First-principles data

With DFT-r2SCAN, we obtain for GaAl₃As₂Sb₂ (Cm) a B_0 of 63 GPa.
Calculations on SrMgGe (Pnma) with DFT-r2SCAN yield a B_0 of 44 GPa.
Calculations on In₄Al₃As₂Bi₅ (R3m) with PET-OMat-S (machine-learned potential) yield a B_0 of 37 GPa.
With DFT-r2SCAN, we obtain for Ca₂Mg₃Ir (P6₃/mmc) a B_0 of 50 GPa.
With DFT-r2SCAN, we obtain for LiNb3Cl8 (Cmce) a B_0 of 24 GPa.
Calculations on Dy2Cu12Ga5 (R-3m) with DFT-r2SCAN yield a B_0 of 124 GPa.
With DFT-PBEsol, we obtain for WMoRu (P4/nmm) a B_0 of 282 GPa.
With DFT-r2SCAN, we obtain for Zr₂Zn₃Al (Pmm2) a B_0 of 116 GPa.
With DFT-PBEsol, we obtain for Zr4BN3 (Pm-3m) a B_0 of 241 GPa.
With DFT-r2SCAN, we obtain for AgAuS4 (P2/c) a B_0 of 43 GPa.
Calculations on Pb₃Cl₄Br₂ (P3̄m1) with DFT-r2SCAN yield a B_0 of 36 GPa.
With MACE-MPA-0 (machine-learned potential), we obtain for TaMoCo₅Rh (P4/mmm) a B_0 of 244 GPa.
With r²SCAN+rVV10, we obtain for C₁₀H₂₈ClN₅O₁₁S (C2) a B_0 of 21 GPa.
Calculations on La₆GeSb₂Te₃ (C2/m) with r²SCAN+rVV10 yield a B_0 of 59 GPa.
With DFT-r2SCAN, we obtain for GaCr3N2 (Cmcm) a B_0 of 175 GPa.
Calculations on As₄SeS₂ (R3̄m) with r²SCAN+rVV10 yield a B_0 of 38 GPa.
With DFT-r2SCAN, we obtain for olivine-type Lu₂ZnS₄ a B_0 of 74 GPa.
With PET-OMAD-S (machine-learned potential), we obtain for Cd₃Zn₂S₃Te₂ (I4̄m2) a B_0 of 55 GPa.
Calculations on MgSc2Zn (Fm-3m) with BLYP yield a B_0 of 55 GPa.
With PET-MAD-S 1.6+D3(BJ) (machine-learned potential), we obtain for FrYSe2 (R-3m) a B_0 of 33 GPa.
With DFT-r2SCAN, we obtain for MgTi₄Zn₅ (P4/mmm) a B_0 of 101 GPa.
With SevenNet-l3i5 (machine-learned potential), we obtain for TiNbAlN (P6̄m2) a B_0 of 175 GPa.
With r²SCAN+rVV10, we obtain for La2GaSb (Cmcm) a B_0 of 51 GPa.
Calculations on Sr₅Pt₄Sb₄Cl₂ (R3̄m) with r²SCAN+rVV10 yield a B_0 of 55 GPa.
With DFT-r2SCAN, we obtain for CdHgS₂ (P4/mmm) a B_0 of 80 GPa.
With DFT-r2SCAN, we obtain for Na2Sm2Ti3O10 (I4/mmm) a B_0 of 137 GPa.
Calculations on B2 VTc with DFT-r2SCAN yield a B_0 of 273 GPa.
With DFT-r2SCAN, we obtain for Sc5Co4Rh (P4/mmm) a B_0 of 109 GPa.
With DFT-PBEsol, we obtain for Ba₂SrIn₂As₃P (Cm) a B_0 of 42 GPa.
Calculations on Li₃WN₃ (R3m) with DFT-r2SCAN yield a B_0 of 121 GPa.
Calculations on arsenic(III) oxide (As₂O₃) (C2) with r²SCAN+rVV10 yield a B_0 of 19 GPa. In the lab, As2O3 (P21/c) shows a bulk modulus of 15.4 GPa (fitted together with its high-pressure forms, by compression).
Calculations on Sr2RhIrO6 (C2/m) with DFT-r2SCAN yield a B_0 of 167 GPa.